{"compound": "CoSe2", "system": "(100) film, about 9 Å thick", "method": "PBEsol+DMFT", "Sommerfeld parameter γ [mJ/(mol K²)]": 8.715}
{"compound": "Fe3B2", "space_group": "P4/mbm", "system": "at 1.5 GPa", "method": "PBEsol+DMFT", "Sommerfeld parameter γ [mJ/(mol K²)]": 80.95}
{"compound": "Rh4CoGa5", "space_group": "P4/mmm", "method": "PBEsol+DMFT", "Sommerfeld parameter γ [mJ/(mol K²)]": 11.34}
{"compound": "NbAg₂", "space_group": "P6/mmm, hexagonal", "system": "at 12 GPa", "method": "PBEsol+DMFT", "Sommerfeld parameter γ [mJ/(mol K²)]": 2.157}
{"compound": "Y2Co5P2", "space_group": "P4/mmm", "system": "-1.5% biaxial strain in the (001) plane", "method": "PBEsol+DMFT", "Sommerfeld parameter γ [mJ/(mol K²)]": 21.384}
{"compound": "BaTi₂P₂", "space_group": "I4/mmm, tetragonal", "method": "PBEsol+DMFT", "Sommerfeld parameter γ [mJ/(mol K²)]": 14.170}
{"compound": "YMo₅", "space_group": "P4/mmm, tetragonal", "system": "on the lattice of ScMo5", "method": "PBEsol+DMFT", "Sommerfeld parameter γ [mJ/(mol K²)]": 11.448}
{"compound": "RuCo₄Al₂Si₃", "space_group": "Amm2, orthorhombic", "method": "PBEsol+DMFT", "Sommerfeld parameter γ [mJ/(mol K²)]": 37.87}
{"compound": "Ti₆C₂O", "space_group": "P4₂/mnm, tetragonal", "method": "PBEsol+DMFT", "Sommerfeld parameter γ [mJ/(mol K²)]": 12.672}
{"compound": "CaRhSi", "space_group": "P4/nmm", "method": "PBEsol+DMFT", "Sommerfeld parameter γ [mJ/(mol K²)]": 3.315}
{"compound": "TiCu₈", "space_group": "I4/mmm, tetragonal", "system": "(100) surface, 7.7 Å film", "method": "PBEsol+DMFT", "Sommerfeld parameter γ [mJ/(mol K²)]": 17.046}
{"compound": "Ti₅Ru", "space_group": "P6₃/mmc, hexagonal", "system": "(10-10) surface, 4.7 Å film", "method": "PBEsol+DMFT", "Sommerfeld parameter γ [mJ/(mol K²)]": 35.826}
{"compound": "PtCo₃Al₄", "space_group": "P4/mmm, tetragonal", "method": "PBEsol+DMFT", "Sommerfeld parameter γ [mJ/(mol K²)]": 7.040}
{"compound": "Ta₂MoN₃", "space_group": "R32, rhombohedral", "method": "PBEsol+DMFT", "Sommerfeld parameter γ [mJ/(mol K²)]": 6.342}
{"compound": "delafossite PdCoO2", "space_group": "R-3m", "method": "PBEsol+DMFT", "Sommerfeld parameter γ [mJ/(mol K²)]": 1.444, "expt.": "Sommerfeld coefficient = 1.28 mJ/(mol K²)"}
{"compound": "A15 Cr₃Pt", "method": "PBEsol+DMFT", "Sommerfeld parameter γ [mJ/(mol K²)]": 22.984}
{"compound": "HfTiZr₂N", "space_group": "Pmmm, orthorhombic", "method": "PBEsol+DMFT", "Sommerfeld parameter γ [mJ/(mol K²)]": 12.330}
{"compound": "Sc₆RuSe₂", "space_group": "P-62m, hexagonal", "method": "PBEsol+DMFT", "Sommerfeld parameter γ [mJ/(mol K²)]": 17.613}
{"compound": "Sr₂Rh₃Zn", "space_group": "R-3m, rhombohedral", "method": "PBEsol+DMFT", "Sommerfeld parameter γ [mJ/(mol K²)]": 9.078}
{"compound": "Rh₂CuSn", "space_group": "I4/mmm, tetragonal", "method": "PBEsol+DMFT", "Sommerfeld parameter γ [mJ/(mol K²)]": 4.656}
{"compound": "TaNb₃Co₈Al₄", "space_group": "Pm-3m, cubic", "method": "PBEsol+DMFT", "Sommerfeld parameter γ [mJ/(mol K²)]": 92.88}
{"compound": "VMoP₂", "space_group": "P6₃/mmc, hexagonal", "method": "PBEsol+DMFT", "Sommerfeld parameter γ [mJ/(mol K²)]": 7.212}
{"compound": "zincblende cobalt mononitride (CoN)", "method": "PBEsol+DMFT", "Sommerfeld parameter γ [mJ/(mol K²)]": 5.156}
{"compound": "CaCoAuGe₂", "space_group": "I-4m2, tetragonal", "method": "PBEsol+DMFT", "Sommerfeld parameter γ [mJ/(mol K²)]": 24.965}